Calculated properties

Rb2SrSnTe4 [I-42m] by r²SCAN → volume 39.8 Å³ per atom
Ta3Nb4V [P4/mmm] by r²SCAN → volume 17.6 Å³ per atom
AgCd2AlTe4 [I-42m], -1.5% biaxial strain in the (001) plane by TM → volume 31.8 Å³ per atom
LaPd4CuGa2 [R-3m] by r²SCAN → volume 17.3 Å³ per atom
Au1 Ni4 Np1 [F-43m, no. 216] by r²SCAN → volume 13.9 Å³ per atom
Cu2ZnSiTe2Se2 [Fmm2] by r2SCAN+rVV10 → volume 23.5 Å³ per atom
Al3 As5 In2 [I-4m2, no. 119] by PET-MAD-S 1.6 (machine-learned potential) → volume 25.0 Å³ per atom
Al1 Pt2 [I4/mmm, no. 139] by r2SCAN+SOC → volume 14.5 Å³ per atom
Cd2 Cs2 K1 Mg2 Rb1 Sb4 [Fmm2, no. 42], uniaxially strained by -1.2% along [100] by r²SCAN → volume 35.3 Å³ per atom
Ga1 Ge1 Po1 [R-3m, no. 166] by r2SCAN+rVV10 → volume 29.1 Å³ per atom
Ag1 Hf1 W1 [P4/nmm, no. 129] by r2SCAN+SOC → volume 17.9 Å³ per atom
Fe1 Mn2 Ni9 [P4/mmm, no. 123] by r²SCAN → volume 11.1 Å³ per atom
BiSbTeSe2 [R3m] by r2SCAN+rVV10 → volume 30.1 Å³ per atom
Pb3ZnO4 [I-43m] by r²SCAN → volume 15.4 Å³ per atom
Cl6 Cs1 Ir1 Na1 Rb1 [F-43m, no. 216] by vdW-DF3-opt2 → volume 26.1 Å³ per atom
P-phase sodium niobate [Pbcm, no. 57] by SCAN → volume 11.8 Å³ per atom; vs measured: volume 11.88 Å³/atom (diffraction)
Au2 Bi2 Cs3 K1 [Pm, no. 6] by r2SCAN+rVV10 → volume 40.6 Å³ per atom
Al8 Cu4 Th1 [I4/mmm, no. 139] by r2SCAN+rVV10 → volume 15.3 Å³ per atom
Br2 Cl1 Cs1 Pb1 [Cmcm, no. 63] by r2SCAN+rVV10 → volume 36.2 Å³ per atom
Sn2GeSe2S [Cm] by PET-MAD-S 1.6 (machine-learned potential) (remark: doubtful: it relaxed to a cell whose proportions differ from the given one's by over 8%) → volume 26.1 Å³ per atom
thorium nitride chloride [P4/nmm, no. 129] by PET-MAD-S 1.6 (machine-learned potential) → volume 19.5 Å³ per atom
trirutile-type nickel tantalate by HSEsol → volume 11.1 Å³ per atom; vs measured: volume 11.33 Å³/atom (diffraction)
Ca1 Ni1 Sc2 [P4/mmm, no. 123] by PBEsol → volume 22.6 Å³ per atom
LuPd2 [Fd-3m] by r²SCAN → volume 18.0 Å³ per atom
As1 Au2 P1 Sr2 [P-6m2, no. 187], uniaxially strained by +1.2% along [11-20] by WC → volume 23.7 Å³ per atom
Ba1 Hf1 K1 Nb1 O6 [F-43m, no. 216] by r²SCAN → volume 13.7 Å³ per atom
Cr2 Li3 Pa1 Te6 [C2/m, no. 12] by r2SCAN+rVV10 → volume 25.4 Å³ per atom
Al1 Br2 Cl1 [Amm2, no. 38] by r2SCAN+rVV10 → volume 26.9 Å³ per atom
Cu4 Sc1 Te4 [I-42m, no. 121] by r²SCAN → volume 24.4 Å³ per atom
In1 Mg3 Sc1 [R3m, no. 160] by r²SCAN → volume 22.5 Å³ per atom
Ba2 Hf1 O1 S3 [Immm, no. 71] by r²SCAN → volume 24.3 Å³ per atom
yttrium monocarbide [C2/m, no. 12] by r2SCAN+rVV10 → volume 16.7 Å³ per atom